First-principles data

Formula & Space group & Method & Bulk modulus B [GPa] & measured \\
\hline
Ta2HfC2Si & I4mm & hybrid DFT (HSE06) & 199 & - \\
RbAsTe2 & R3m & DFT (PBEsol) & 32 & - \\
Hf5InN4 & Pm & r2SCAN+D3(BJ) & 182 & - \\
trititanium aluminide (Ti3Al) & Pm-3n & DFT (r2SCAN) & 111 & Ti3Al (P63/mmc): bulk modulus 113 GPa \\
Ge3Si6C & Cm & GFN1-xTB (tight binding) & 89 & - \\
Pd3Cu4Au2 & C2/m & DFT (r2SCAN) & 169 & - \\
beryllium difluoride (BeF2) & Cmc21 & r2SCAN+rVV10 & 31 & BeF2 (amorphous): bulk modulus 19 GPa (adiabatic) \\
La2MnPt3Si4 & P-4m2 & DFT (r2SCAN) & 133 & - \\
CdSnSCl2 & Cmcm & r2SCAN+rVV10 & 30 & - \\
Sr3Ni2O6 & R-3c & DFT (r2SCAN) & 129 & - \\
Pt4GaSi & P4/mmm & DFT (r2SCAN) & 212 & - \\
TaCoZn & Cmcm & DFT (r2SCAN) & 209 & - \\
SrMg3Cu2 & P6/mmm & DFT (r2SCAN) & 45 & - \\
CoAl5 & I4/mcm & DFT (r2SCAN) & 110 & - \\
Y2CrC2 & C2/m & DFT (r2SCAN) & 110 & - \\
Mg8CdZn3Te12 & P1 & r2SCAN+rVV10 & 42 & - \\
FePtAl2 & Fm-3m & DFT (r2SCAN) & 157 & - \\
HfFe3B2 & P6/mmm & DFT (r2SCAN) & 234 & - \\
Cs3MnBr5 & I4/mcm & r2SCAN+U+rVV10 & 14 & - \\
FeSn2(CN)6 & P-3 & r2SCAN+rVV10 & 23 & - \\
RhPd2Au & R-3m & DFT (r2SCAN) & 183 & - \\
Y4P2SeS & P2/m & DFT (r2SCAN) & 89 & - \\
Rb2PdSe2 & Immm & r2SCAN+rVV10 & 33 & - \\
Au2In2SnSb & R3m & MACE-MPA-0 (machine-learned potential) & 59 & - \\
tungsten(IV) oxide (WO2) & P21 & r2SCAN+U & 250 & - \\
Cu2MgTiO4 & C2/m & r2SCAN+U & 144 & - \\
CdIn4P4Se & R3m & r2SCAN+rVV10 & 67 & - \\
CsInCdCl6 & P312 & PET-OMAD-S (machine-learned potential) & 16 & - \\
Mn5Ge2SiB & Cmcm & DFT (r2SCAN) & 157 & - \\
Pt5Cu4Zn & P4/mmm & DFT (r2SCAN) & 211 & - \\
CaLaMnCrO6 & Pc & r2SCAN+U & 192 & - \\
InGaNAs & Cm & PET-OMAD-S (machine-learned potential) & 86 & - \\